The measured first ionization energy of uranium (U) is 6.19 eV. For Cf, the first ionization energy is 6.28 eV.